First-principles data

Compound  Symmetry  Case  Method  Sommerfeld parameter γ [mJ/(mol K²)]  observed
PdTe2  P-3m1  -  PBEsol+DMFT  3.504  Sommerfeld coefficient = 6 mJ/(mol K²) (from 0.4 to 3 K, from the normal state's heat capacity, on a single crystal)
Pd₄Ni  Immm, No. 71  -  PBEsol+DMFT  40.660  -
MoSi2-type Ti2Zn  I4/mmm  -  PBEsol+DMFT  8.697  -
Ca₂HfNbN₄  P2/m, No. 10  -  PBEsol+DMFT  4.816  -
Ru₄Cu  I4/m, No. 87  [100], [001] shear strain component = +5.4%  PBEsol+DMFT  18.050  -
Mn₅C₃  I4/mcm, No. 140  -  PBEsol+DMFT  32.176  -
Co₄Rh  I4/m, No. 87  -  PBEsol+DMFT  66.30  -
RbTiSe2  C2/c  -  PBEsol+DMFT  24.340  -
MoCo3  P-6m2  -  PBEsol+DMFT  35.380  -
SrRuFeGe2  F222  -  PBEsol+DMFT  55.75  -
Fe₂IrAl₃(110) slab  P4/mmm, No. 123  4.1 Å thin film  PBEsol+DMFT  98.70  -
Co4PtNi  P6/mmm  (11-20) surface, 6.0 Å film  PBEsol+DMFT  248.64  -
TiAgAl₂  Fm3̄m, No. 225  -  PBEsol+DMFT  13.020  -
BaVS3  Cmc21  (010) surface, 22.8 Å film  PBEsol+DMFT  25.150  -
Nb₂Cu  P4/nmm, No. 129  -  PBEsol+DMFT  6.270  -
TiIrCoAl  F4̄3m, No. 216  at a pressure of 16 GPa  PBEsol+DMFT  18.328  -